{"formula": "orthorhombic In3GaTe4", "sg": "Pmmm", "case": "-0.8% uniaxial strain along [010]", "xc": "r2SCAN", "a-axis lattice constant [angstrom]": 4.371, "lattice parameter b [angstrom]": 6.093, "unit cell dimension c [angstrom]": 8.724, "ρ_calc [g cm⁻³]": 6.607, "average distance from each atom to its closest neighbor [angstrom]": 3.047, "shortest Te nearest-neighbour distance [angstrom]": 3.047}
{"formula": "cubic SnTe", "case": "Na(Sn) defect, 1 in 16", "xc": "r2SCAN", "a-axis lattice constant [angstrom]": 6.350, "mean dopant–neighbour distance over the 6 closest atoms [angstrom]": 3.197, "change in average atomic volume [%]": -0.960}
{"formula": "delafossite PdCoO2", "sg": "R-3m", "case": "at 2.5 GPa", "xc": "r2SCAN", "a-axis lattice constant [angstrom]": 2.813, "unit cell dimension c [angstrom]": 17.72, "ρ_calc [g cm⁻³]": 8.097, "average distance from each atom to its closest neighbor [angstrom]": 1.913, "shortest O nearest-neighbour distance [angstrom]": 1.887, "maximum distance from O to its first-shell neighbors [angstrom]": 1.993, "lab value": "PdCoO2 (3R delafossite, R-3m) at ambient pressure: a = 2.83, c = 17.745 Å (powder X-ray diffraction)"}
{"formula": "tetragonal InGa4P2As3", "sg": "I-4m2", "case": "Zn(Ga) defect (next to 4 As), 1 in 20", "xc": "r2SCAN", "a-axis lattice constant [angstrom]": 3.999, "unit cell dimension c [angstrom]": 28.47, "mean dopant–neighbour distance over the 4 closest atoms [angstrom]": 2.433, "change in average atomic volume [%]": -0.145}
{"formula": "C16F8I2", "sg": "P21/c", "case": "at 4 GPa", "xc": "r2SCAN+D3(BJ)", "a-axis lattice constant [angstrom]": 11.73, "lattice parameter b [angstrom]": 4.754, "unit cell dimension c [angstrom]": 12.89, "ρ_calc [g cm⁻³]": 3.037, "average distance from each atom to its closest neighbor [angstrom]": 1.373, "shortest C nearest-neighbour distance [angstrom]": 1.216, "lab value": "C16F8I2 (P21/c): a = 11.826, b = 5.078, c = 14.472 Å (single crystal, 123 K, single-crystal X-ray diffraction, on the paper's own axes)"}
{"formula": "orthorhombic Co4AlIn2Ge", "sg": "Pmmm", "case": "+1.5% biaxial strain in the (001) plane", "xc": "r2SCAN", "a-axis lattice constant [angstrom]": 3.047, "lattice parameter b [angstrom]": 4.287, "unit cell dimension c [angstrom]": 8.371, "ρ_calc [g cm⁻³]": 8.581, "average distance from each atom to its closest neighbor [angstrom]": 2.544, "shortest Co nearest-neighbour distance [angstrom]": 2.476}
{"formula": "HfTiIr4Zn2", "sg": "P4/mmm", "case": "P4/mmm order with 100% unlike pairs", "xc": "r2SCAN", "a-axis lattice constant [angstrom]": 4.359, "unit cell dimension c [angstrom]": 6.210, "ρ_calc [g cm⁻³]": 15.85, "average distance from each atom to its closest neighbor [angstrom]": 2.661}
{"formula": "Mo4ReS6Te4", "sg": "R3m", "case": "at 1 GPa", "xc": "r2SCAN+D3(BJ)", "a-axis lattice constant [angstrom]": 3.289, "unit cell dimension c [angstrom]": 96.35, "ρ_calc [g cm⁻³]": 7.023, "average distance from each atom to its closest neighbor [angstrom]": 2.486, "shortest Mo nearest-neighbour distance [angstrom]": 2.406, "maximum distance from Mo to its first-shell neighbors [angstrom]": 2.700}
{"formula": "rhombohedral TiCoPtAl", "sg": "R3m", "case": "Sc(Ti) defect, 1 in 8", "xc": "r2SCAN", "a-axis lattice constant [angstrom]": 4.302, "unit cell dimension c [angstrom]": 10.54, "mean dopant–neighbour distance over the 8 closest atoms [angstrom]": 2.697, "change in average atomic volume [%]": 0.976}
{"formula": "monoclinic Mg2Si2P3As", "sg": "C2", "xc": "r2SCAN", "a-axis lattice constant [angstrom]": 11.76, "lattice parameter b [angstrom]": 5.743, "unit cell dimension c [angstrom]": 5.781, "ρ_calc [g cm⁻³]": 2.646, "average distance from each atom to its closest neighbor [angstrom]": 2.334, "conventional unit cell angle β [°]": 118.8}
{"formula": "orthorhombic Ta5B2Ge", "sg": "Fmmm", "case": "Zr(Ta) defect (4-fold site), 1 in 20", "xc": "r2SCAN", "a-axis lattice constant [angstrom]": 8.867, "lattice parameter b [angstrom]": 8.868, "unit cell dimension c [angstrom]": 11.62, "mean dopant–neighbour distance over the 4 closest atoms [angstrom]": 2.535, "change in average atomic volume [%]": 0.799}
{"formula": "tetragonal Ta2NbSb", "sg": "P42/mmc", "xc": "r2SCAN", "a-axis lattice constant [angstrom]": 5.284, "unit cell dimension c [angstrom]": 5.252, "ρ_calc [g cm⁻³]": 13.06, "average distance from each atom to its closest neighbor [angstrom]": 2.709}